tetradymite-type Bi2Te2Se, at a temperature of 300 K by r²SCAN+rVV10 -> lattice thermal conductivity (a) 2.5 W/(m K), lattice thermal conductivity (b) 2.5 W/(m K), lattice thermal conductivity (c) 0.73 W/(m K); vs measured: thermal conductivity = 1.26 W/(m K) (in the basal plane, 300 K, less the electrons' part, lattice part), thermal conductivity = 1.56 W/(m K)